First-principles data

## V33Cr3B16As6 [C2]
DFT-r2SCAN results
elastic shear modulus: 187.4 GPa
Young's modulus E: 448 GPa

## monoclinic Sr5V2N6 [C2/c, no. 15]
DFT-r2SCAN results
elastic shear modulus: 38.9 GPa
Young's modulus E: 101 GPa
transverse contraction ratio: 0.30
mass density: 4.59 g cm⁻³
incompressibility K: 84.0 GPa
universal elastic anisotropy index: 0.51

## rhombohedral Y9Bi2RuSe6 [R-3, no. 148]
r2SCAN+rVV10 results
elastic shear modulus: 39 GPa
Young's modulus E: 99 GPa

## Tm15S22 [C2/m]
DFT-r2SCAN results
elastic shear modulus: 37.1 GPa
Young's modulus E: 96.8 GPa
transverse contraction ratio: 0.30
mass density: 6.55 g cm⁻³
incompressibility K: 82.3 GPa
universal elastic anisotropy index: 0.31

## triclinic CuSeO4 [P-1, no. 2]
DFT-r2SCAN results
elastic shear modulus: 16.1 GPa
Young's modulus E: 41.3 GPa
transverse contraction ratio: 0.28
mass density: 4.14 g cm⁻³
incompressibility K: 21.4 GPa
universal elastic anisotropy index: 9.6

## monoclinic CuAu2Sn4 [C2/m, no. 12]
DFT-r2SCAN results
elastic shear modulus: 27.9 GPa
Young's modulus E: 74.2 GPa
transverse contraction ratio: 0.33
mass density: 9.82 g cm⁻³
incompressibility K: 73.6 GPa
universal elastic anisotropy index: 1.6

## tetragonal Sc2AgGa2 [P4/mbm, no. 127]
DFT-r2SCAN results
elastic shear modulus: 55.5 GPa
Young's modulus E: 138 GPa
transverse contraction ratio: 0.24
mass density: 5.94 g cm⁻³
incompressibility K: 89.9 GPa
universal elastic anisotropy index: 0.57

## cubic Na11Li5Ba14N6 [F-43m, no. 216]
DFT-r2SCAN results
elastic shear modulus: 4.7 GPa
Young's modulus E: 12.2 GPa
transverse contraction ratio: 0.29
mass density: 2.68 g cm⁻³
incompressibility K: 9.5 GPa
universal elastic anisotropy index: 0.39

## hexagonal HfTi2 [P6/mmm, no. 191]
DFT-r2SCAN results
elastic shear modulus: 64.5 GPa
Young's modulus E: 161 GPa
transverse contraction ratio: 0.24
mass density: 7.93 g cm⁻³
incompressibility K: 104 GPa
universal elastic anisotropy index: 0.13

## tetragonal CuAgZn [P4/nmm, no. 129]
DFT-r2SCAN results
elastic shear modulus: 34.5 GPa
Young's modulus E: 94.5 GPa
transverse contraction ratio: 0.37
mass density: 9.30 g cm⁻³
incompressibility K: 120 GPa
universal elastic anisotropy index: 5.3

## Mg6As3P [P42/nmc]
r2SCAN+rVV10 results
elastic shear modulus: 26 GPa
Young's modulus E: 67 GPa

## NiZnGe [I4/mmm]
DFT-r2SCAN results
elastic shear modulus: 47.1 GPa
Young's modulus E: 125 GPa
transverse contraction ratio: 0.33
mass density: 7.43 g cm⁻³
incompressibility K: 120 GPa
universal elastic anisotropy index: 0.43

## orthorhombic HfMoAl [Imma, no. 74]
DFT-r2SCAN results
elastic shear modulus: 83.6 GPa
Young's modulus E: 214 GPa
transverse contraction ratio: 0.28
mass density: 9.53 g cm⁻³
incompressibility K: 163 GPa
universal elastic anisotropy index: 0.16

## TiPd4Al [C2/m]
DFT-r2SCAN results
elastic shear modulus: 41.1 GPa
Young's modulus E: 114 GPa
transverse contraction ratio: 0.39
mass density: 9.35 g cm⁻³
incompressibility K: 170 GPa
universal elastic anisotropy index: 4.5

## Ag6CrF12 [R-3]
DFT-r2SCAN results
elastic shear modulus: 12.1 GPa
Young's modulus E: 34.2 GPa
transverse contraction ratio: 0.42
mass density: 5.65 g cm⁻³
incompressibility K: 67.2 GPa
universal elastic anisotropy index: 0.10

## Sc8Al2Sn [C2/m]
DFT-r2SCAN results
elastic shear modulus: 39.3 GPa
Young's modulus E: 99.0 GPa
transverse contraction ratio: 0.26
mass density: 3.61 g cm⁻³
incompressibility K: 68.3 GPa
universal elastic anisotropy index: 2.6

## tetragonal Co3ZnAl4 [P4/mmm, no. 123]
DFT-r2SCAN results
elastic shear modulus: 92.3 GPa
Young's modulus E: 229 GPa
transverse contraction ratio: 0.24
mass density: 5.94 g cm⁻³
incompressibility K: 147 GPa
universal elastic anisotropy index: 0.81

## orthorhombic Mn2FeGa2Al [Pmm2, no. 25]
DFT-r2SCAN results
elastic shear modulus: 74 GPa
Young's modulus E: 183 GPa

## anorpiment (As2S3) [P-1, no. 2]
r2SCAN+rVV10 results
elastic shear modulus: 6.5 GPa
Young's modulus E: 17.3 GPa
transverse contraction ratio: 0.34
mass density: 3.31 g cm⁻³
incompressibility K: 16.6 GPa
universal elastic anisotropy index: 20
measured: As2S3 (amorphous): shear modulus = 6 GPa, Young's modulus = 16.3 GPa, Poisson's ratio = 0.295; As2S3 (monoclinic alpha (orpiment), P21/c): bulk modulus = 13.3 GPa (300 K, high-pressure powder XRD); As2S3 (phase not stated): density = 3.5 g/cm³

## monoclinic Ag2HgSiSe3S [Cm, no. 8]
r2SCAN+rVV10 results
elastic shear modulus: 11 GPa
Young's modulus E: 31 GPa

## monoclinic CoGa2F9 [C2/m, no. 12]
r2SCAN+U results
elastic shear modulus: 54.9 GPa
Young's modulus E: 141 GPa
transverse contraction ratio: 0.29
mass density: 3.80 g cm⁻³
incompressibility K: 111 GPa
universal elastic anisotropy index: 2.8

## tetragonal Ti4MoCo5 [P4/mmm, no. 123]
DFT-r2SCAN results
elastic shear modulus: 89.3 GPa
Young's modulus E: 228 GPa
transverse contraction ratio: 0.28
mass density: 7.23 g cm⁻³
incompressibility K: 172 GPa
universal elastic anisotropy index: 0.07

## orthorhombic IrAgB [Fdd2, no. 43]
DFT-r2SCAN results
elastic shear modulus: 78.8 GPa
Young's modulus E: 210 GPa
transverse contraction ratio: 0.33
mass density: 13.1 g cm⁻³
incompressibility K: 209 GPa
universal elastic anisotropy index: 0.61

## rhombohedral Hf2GeAs [R-3m, no. 166]
DFT-r2SCAN results
elastic shear modulus: 74.5 GPa
Young's modulus E: 187 GPa
transverse contraction ratio: 0.26
mass density: 10.6 g cm⁻³
incompressibility K: 128 GPa
universal elastic anisotropy index: 1.3